DFT results

1. Sc₅SnBi₄ (I4/m, no. 87): DFT (r2SCAN) V/N 27 Å^3/atom
2. K2BaSnTe4 (I-42m): DFT (r2SCAN) shear modulus 4 GPa, modulus of elasticity 11 GPa
3. CsAg₂AlF₆ (R3̄, no. 148): DFT (r2SCAN) E_hull 45 meV per atom, cohesive energy per atom 4.15 eV atom⁻¹, crystal density 5.00 g/cm3
4. Ti₂FePtSb₂ (I4̄2d, no. 122), v_Ti center: r2SCAN with HSE06 band edges emission linewidth at 300 K for hole capture by the -3 charge state 0.26 eV
5. Ba₃SrZn₂W₂O₁₂ (R3m, no. 160): DFT (r2SCAN) (remark: without LO-TO splitting) highest phonon wavenumber at q = 0 (without LO–TO splitting) 828 cm⁻¹
6. BaScSe₃ (C2/m, no. 12): hybrid DFT (HSE06) calculated E_gap 2.3 eV
7. orthorhombic-II HfO₂: DFT (r2SCAN) frequency of the strongest IR mode 264 cm⁻¹, absolute infrared intensity of the most intense band 812 km/mol, IR intensity summed over all modes 2753 km/mol, highest longitudinal-optic (LO) polar mode frequency 706 cm⁻¹
8. InGaP₂ (Cmmm, no. 65), under 1.5 GPa: r2SCAN+D3(BJ) (remark: without LO-TO splitting) highest phonon wavenumber at q = 0 (without LO–TO splitting) 396 cm⁻¹; vs experiment: InGaP2 (alloy, F-43m) at ambient pressure: highest zone-centre phonon = 372 cm⁻¹ (infrared transmission)
9. La2NiIrZn4 (Amm2): DFT (r2SCAN) Vzz(Ni) 8.09 ×10²¹ V/m², EFG asymmetry (Ni) 0.25, magnitude of the Ni quadrupole coupling constant 31.7 MHz, highest pure quadrupole resonance frequency of nickel 16.0 MHz
10. amorphous C₄₈H₁₅N₁₀Si₂₇ (density 2.221 g/cm³): r2SCAN+rVV10 (remark: a learned potential made the glass) isochoric specific heat capacity from harmonic phonons at 100 K 0.196 J/g·K, isochoric specific heat capacity from harmonic phonons at 150 K 0.369 J/g·K, isochoric specific heat capacity from harmonic phonons at 200 K 0.536 J/g·K, isochoric specific heat capacity from harmonic phonons at 250 K 0.686 J/g·K, isochoric specific heat capacity from harmonic phonons at 300 K 0.816 J/g·K, isochoric specific heat capacity from harmonic phonons at 400 K 1.02 J/g·K
11. Lu₃TaO₇ (C222₁, no. 20): r2SCAN shifted to the HSE06 gap direct absorption onset at α = 1 μm⁻¹ 5.33 eV, calculated excess of the optical onset over the energy gap 0.29 eV, direct absorption onset at α = 10 μm⁻¹ 5.97 eV, α_direct at λ = 589 nm 0.00 per μm, theoretical maximum power conversion efficiency of a 0.5 μm thick solar cell from direct absorption 0.0 %
12. BaGdSb (P4/nmm, no. 129): DFT (r2SCAN) net magnetic moment μ 3.0 μB/atom
13. Ba₄AsBiO (I4mm, no. 107): DFT (r2SCAN) hole effective mass (harmonic mean over directions) 0.306 m_0, largest normal-mode wavenumber at the simulation cell's Brillouin-zone center 269.6 cm⁻¹
14. MgAuCuGa (F-43m): rVV10+SOC lowest ω_opt(Γ) (< 0 if imaginary) 78.43 cm⁻¹
15. SiGe₇O₁₆ (P1, no. 1): DFT (r2SCAN) V/N 13 Å^3/atom
16. BaGeO3 (P212121): DFT (r2SCAN) percent change in lattice parameter a per 1% change in volume 0.28, percent change in lattice parameter b per 1% change in volume 0.27, percent c-axis strain at 1% volumetric strain 0.45